rev-vdW-DF2 predicts that AuCu3-type YIn3 (Pm-3m) has a volume per atom of 24.3 Å3/atom. When YIn3 (Pm-3m) is measured, the volume is 24.33 Å³/atom (diffraction).
DFT-PBEsol gives B2 MgAg (Pm-3m) (at 5 GPa) a volume per atom of 16.7 Å3/atom. As measured, MgAg (Pm-3m) at ambient pressure has a volume of 18.16 Å³/atom (diffraction).